DFT results

LuHCl (R-3m), sheet, 3 layers; vdW-DF-cx; cleaving energy 0.3 J m-2
orthorhombic ordered AlP0.4As0.6 (Imm2, orthorhombic); MACE-MPA-0 (machine-learned potential); ΔEf -0.5 eV/atom
Ru4NiPd3Si4 (I-42m); HSE06; computed energy gap 0.0 eV
Sr4Nb3VO12 (Im-3m), O 1s core level; r²SCAN+U; Fermi-referenced EB 530.69 eV
orthorhombic strontium zirconium oxide (Pnma, orthorhombic), point defect V_Zr; r²SCAN with HSE06 band edges; unpaired-spin count for q = +4 2; unpaired-spin count for q = +3 1; unpaired-spin count for q = +2 0.00; unpaired-spin count for q = 0 0.00; unpaired-spin count for q = -4 0.00
triclinic NaAu(IO3)4 (P1, triclinic), self-localized electron; r2SCAN; energy gain upon self-trapping 0.87 eV; Ec − Et 1.74 eV; lattice deformation energy 0.87 eV
Ir5AuZn6 (Immm); r2SCAN; volume-normalised absorption cross-section of a small spherical particle in water over 400–700 nm 18 μm²/μm³; volume-normalised absorption cross-section of a small spherical particle in water over 700–1350 nm 6.7 μm²/μm³
pyrochlore Y2Mo2O7, -0.8% strain applied along the [001] axis; SevenNet-l3i5 (machine-learned potential); average volume per atom 13 A^3/atom; vs expt.: unstrained Y2Mo2O7 (Fd-3m): volume = 12.17 Å³/atom (diffraction)